Compound & Space group & System & Theory & Remark & Result & measured \\
\hline
Cu2CoSnS4 (CCoTS) & Fmm2 & -3% [010] uniaxial strain & MS2 & - & maximum site-projected spin moment 2.334 μ_B; E_strain 7.139 meV per atom; σ (uniaxial, tension positive) -2.782 GPa & - \\
Rb2MnCl6 & Fm-3m & collinear uudd ordering & PBEsol+U & - & maximum site-projected spin moment 3.529 μ_B; relative total energy (ferromagnetic start = 0) -4.628 meV per Mn atom & - \\
Mn2O3 & R-3 & -3% biaxial strain in the (0001) plane, other dimensions held & DFT (PBEsol) & - & maximum site-projected spin moment 4.494 μ_B; direction-averaged in-plane stress σ_ip (positive for tension) -4.396 GPa & unstrained Mn2O3 (Pbca): ordered moment = 4.2 μB (for Mn, 2 K, neutron powder diffraction) \\
NiGa2S4 (nickel gallium sulfide) & C2/m & -3% [010] uniaxial strain & OFR2 & - & maximum site-projected spin moment 1.257 μ_B & - \\
CsMnBiCl6 & P312 & (11-20) surface, 13.7 Å film & DFT (PBEsol) & - & maximum site-projected spin moment 4.396 μ_B & - \\
ZnCrF6 & R-3 & -1.2% [0001] uniaxial strain & PBEsol+U & - & maximum site-projected spin moment 1.990 μ_B & - \\
ErWO4 & Cmmm & - & hybrid DFT (HSE06) & - & maximum site-projected spin moment 2.959 μ_B & - \\
FeGaO4 & I41md & under biaxial strain of +1.6% in the (001) plane & HSE12s & - & maximum site-projected spin moment 3.210 μ_B & - \\
BaSrCrNbO6 & F-43m & spins ferromagnetic & mBJ & - & maximum site-projected spin moment 2.685 μ_B & - \\
alpha-Gd2NCl3 & - & neutral Cl vacancy (4-fold site), supercell size: 24 atoms & hybrid DFT (HSE06) & doubtful & maximum site-projected spin moment 6.866 μ_B & - \\
Sr2CoIn2O6 & C2/m & - & DFT (r2SCAN) & - & maximum site-projected spin moment 2.666 μ_B & - \\
VSeBr & P21/m & at a pressure of 4 GPa & rVV10 & doubtful: it relaxed to a cell whose proportions differ from the given one's by over 8% & maximum site-projected spin moment 0.097 μ_B & - \\
Ba6Ni5O15 & R32 & - & optB86b-vdW+U & - & maximum site-projected spin moment 1.721 μ_B & - \\
BaCoF6 & R-3m & (11-20) surface, 3.6 Å film & r²SCAN+rVV10 & - & maximum site-projected spin moment 3.463 μ_B & - \\
CdMn2TiO6 & R3 & - & PBEsol+SOC & - & maximum site-projected spin moment 4.309 μ_B; maximum absolute site-resolved orbital moment m_orb 0.021 μ_B & - \\
double perovskite Ba2ZnReO6 & - & - & DFT (r2SCAN) & - & maximum site-projected spin moment 0.561 μ_B & - \\
α-AuO2F6 & - & - & HSE06+D3(BJ) & - & maximum site-projected spin moment 0.316 μ_B & - \\
MnNiGe & P63/mmc & ferromagnetic alignment & DFT (PBEsol) & - & maximum site-projected spin moment 2.580 μ_B; mean density of states in a window of roughly ±0.4 eV centred on E_F 0.695 states/eV per atom; degree of spin polarisation around E_F -17.42 % & - \\